Experimental results

Q: What unit cell volume has been measured for C9H10N2O3 (P-1, 48 atoms per cell, 100 K, diffraction)?
A: 442 Å³.

Task: give the experimental result for LaNi5 (P6/mmm, Z = 1, diffraction).
Answer: unit cell volume 87 Å³